At the r²SCAN level, trigonal BeF4NaRb (space group P3m1, trigonal) shows an E_form of -3.25 eV per atom.
At the r2SCAN+rVV10 level, tetragonal I4InNa (space group I-4, tetragonal) shows an E_form of -0.85 eV per atom.
At the PBE0 level, cubic AlF6K2Li (space group Fm-3m, cubic) shows a theoretical minimum vertical gap between the valence and conduction bands of 10.79 eV, a ρ_calc of 3.07 g/cm³ and an energy relative to the most stable decomposition products of -22 meV/atom. Experiment gives AlF6K2Li (high-temperature form, P3m1) a density of 2.998 g/cm³ (single crystal, X-ray density, X-ray diffraction).
At the r²SCAN level, monoclinic CrMn3N5P (space group P21, monoclinic) shows a volume of 11.2 Å³/atom.
According to LDA, hcp Sn (space group P63/mmc) has a volume of 26.2 Å³/atom. When Sn (I41/amd) is measured, the volume is 27.06 Å³/atom (298 K, diffraction).
At the HSE06, intrinsic part, bands filled at 300 K level, hexagonal Hg2PbPt3 (space group P6/mmm, hexagonal) shows a σSH (HSE06) of 237 ħ/e S/cm and a SHC for spin along the spin-current direction (HSE06) of 240 ħ/e S/cm.
According to PBE+D3(BJ), a freestanding sheet of trigonal MoSTe (space group P3m1, trigonal) (thickness of 3 layers) has a cleaving energy of 0.76 J m⁻².
At the r²SCAN level, tetragonal B4Pa (space group P4/mbm, tetragonal) shows an E_form of -0.64 eV per atom.
At the rev-vdW-DF2 level, rucklidgeite (Bi2PbTe4) (space group R-3m, rhombohedral) shows a ρ_calc of 7.81 g/cm³ and an energy relative to the most stable decomposition products of -9 meV/atom. In experiments on it, the density is 7.93 g/cm³ (trigonal, X-ray density).
According to r2SCAN+rVV10, cubic Li3NbS4 (space group P-43m, cubic) has a ρ_calc of 1.87 g/cm³, an energy relative to the most stable decomposition products of 97 meV/atom and a cohesion energy of 4.25 eV per atom. As measured, Li3NbS4 (rock salt) has a density of 2.92 g/cm³ (powder, mechanochemically prepared, may contain amorphous phase, gas pycnometry).
According to r²SCAN, orthorhombic Cu3F11K2 (space group Immm, orthorhombic) has a maximum local magnetic moment of 1.07 μ_B and a Js of 0.00 T.
At the mBJ level, orthorhombic AgPaSe3 (space group Cmcm, orthorhombic) shows a theoretical difference between the lowest direct gap and the fundamental band gap in mBJ of 0.08 eV.
At the r²SCAN level, tetragonal KO2V (space group I-42d, tetragonal) shows a ρ_calc of 3.27 g/cm³, a cohesion energy of 5.04 eV per atom and a DOS(EF) of 0.018 per eV per atom.
At the r²SCAN level, orthorhombic AsCs (space group C2221, orthorhombic) shows a theoretical minimum vertical gap between the valence and conduction bands of 1.08 eV.
According to r²SCAN, trigonal AsCsO6Te (space group P312, trigonal) (remark: without LO-TO splitting) has an ω_max(Γ) of 720 cm-1.
According to HSE06, NaCaP (space group P-62m) has a theoretical energy band gap of 2.05 eV.
At the r²SCAN level, calcite-type InBO3 (space group R-3c) (temperature: 300, carriers: electrons, doping: 19) shows an AMSET-calculated n-type mobility at room temperature along the axis with the second-highest mobility of 50 cm2/V·s, a fraction of electron scattering due to polar phonons in the pure crystal at room temperature of 96 %, a μe (n = 10¹⁹ cm⁻³, 300 K, AMSET) of 52 cm2/V·s, an n-type electrical conductivity from AMSET at a carrier density of 10¹⁹ cm⁻³ and T = 300 K of 83 S/cm, a zT_max (n-type, 300 K, assumed κ_lat) of 0.09 and a deformation potential constant E1 for electrons of 9.5 eV.
At the r2SCAN+rVV10 level, Cu3Au-type InLa3 (remark: the magnetic order is undecided) shows a magnetic moment per atom of 0.17 Bohr magnetons per atom.
At the r²SCAN level, orthorhombic NiPb2Y (space group Cmcm, orthorhombic) shows a volume of 23.0 Å³/atom.
At the WC level, rock-salt BaTe shows a harmonic mean of the directional hole effective masses of 0.346 m0.
At the PBE+D3(BJ) level, GaBP2 (space group P-4m2) shows a harmonic mean of the directional hole effective masses of 0.242 m0.
At the r2SCAN+rVV10 level, monoclinic Br2ClCs (space group P2/m, monoclinic) shows a ρ_calc of 3.75 g/cm³ and a cohesion energy of 2.45 eV per atom.
At the r²SCAN level, cubic BP (+1.2% biaxial strain parallel to (001)) shows an average electron effective mass of 0.31 m0. Experimentally, unstrained BP (zincblende, F-43m) has an electron mass of 0.67 m_e (300 K).
According to vdW-DF-cx, fluorite-type CoSi2 (space group Fm-3m) (at 20 GPa) has a volume of 11.7 Å³/atom. In the lab, CoSi2 (Fm-3m) at ambient pressure shows a volume of 12.87 Å³/atom (diffraction).